## V1 W3 (Immm), -2.4% biaxial strain in the (010) plane
SevenNet-l3i5 (machine-learned potential) results
volume: 15 Å^3/atom

## fcc titanium
PBEsol results
volume: 17 Å^3/atom
experimental value: Ti (P63/mmc): volume = 17.64 Å³/atom (diffraction)

## HfPd2CoSi4 (Pm)
PBEsol results
volume: 14 Å^3/atom

## GdTiTaO6 (Pnc2)
r2SCAN results
volume: 12 Å^3/atom

## Bi1 Cs1 H1 In1 (P3m1)
PBEsol results
volume: 32 Å^3/atom

## Ta3V3Pt2 (R32)
r2SCAN results
volume: 16 Å^3/atom

## La3Ni3Zn (Cmcm)
r2SCAN results
volume: 21 Å^3/atom

## Ir1 Ni2 (Pnma)
r2SCAN results
volume: 12 Å^3/atom